We ran r2SCAN+rVV10 on NaMo3Se3 in P63/m and found that its atomic volume is 20.7 Å3/atom.

When Zr<sub>3</sub>Ni<sub>2</sub>Zn<sub>3</sub> in P-62m, No. 189 is calculated with r²SCAN, the atomic volume is 16.7 Å3/atom.

When SO2 (Aea2) at ambient pressure is measured, the volume is 18.45 Å³/atom (143 K, diffraction). When SO2 in Aea2 (at 2 GPa) is calculated with LDA, the atomic volume is 13.1 Å3/atom.

In the lab, HgAs2O6 (P-31m) shows a volume of 11.28 Å³/atom (293 K, diffraction). We ran r2SCAN+rVV10 on HgAs<sub>2</sub>O<sub>6</sub> in P-31m, No. 162 and found that its atomic volume is 11.4 Å3/atom.

When Cu<sub>3</sub>Ti<sub>2</sub>Nb<sub>2</sub>O<sub>12</sub> in C2/m, No. 12 is calculated with r2SCAN+U, the atomic volume is 10.9 Å3/atom.

When WMoSe4 in Cm is calculated with optB88-vdW, the atomic volume is 21.6 Å3/atom.

When Hf<sub>5</sub>Ru<sub>6</sub>Ga in Immm, No. 71 is calculated with r²SCAN, the atomic volume is 16.3 Å3/atom.

We ran r²SCAN on Pa<sub>3</sub>Pd<sub>2</sub>Si<sub>4</sub> in C2/m, No. 12 and found that its atomic volume is 19.2 Å3/atom.

When CmTc<sub>2</sub>O<sub>8</sub> in Fm-3m, No. 225 is calculated with r²SCAN, the atomic volume is 20.0 Å3/atom.

We ran r²SCAN on KSr<sub>2</sub>BiF<sub>8</sub> in I4/mmm, No. 139 and found that its atomic volume is 16.2 Å3/atom.

When SrLa<sub>7</sub> in Immm, No. 71 is calculated with r²SCAN, the atomic volume is 39.5 Å3/atom.

We ran r2SCAN+rVV10 on TaOF<sub>3</sub> in Cmcm, No. 63 and found that its atomic volume is 12.8 Å3/atom.

When Hf<sub>2</sub>PtSe<sub>4</sub>TeS in Cm, No. 8 is calculated with LDA, the atomic volume is 22.6 Å3/atom.

We ran r²SCAN on Ba2Hf7O16 in R-3 and found that its atomic volume is 12.9 Å3/atom.

In the lab, LaBO3 (Pnma) shows a volume of 12.39 Å³/atom (296 K, diffraction). We ran r²SCAN on LaBO3 in Pnma and found that its atomic volume is 12.4 Å3/atom.

We ran r²SCAN on Cs<sub>2</sub>KTlF<sub>6</sub> in C2/m, No. 12 and found that its atomic volume is 20.7 Å3/atom.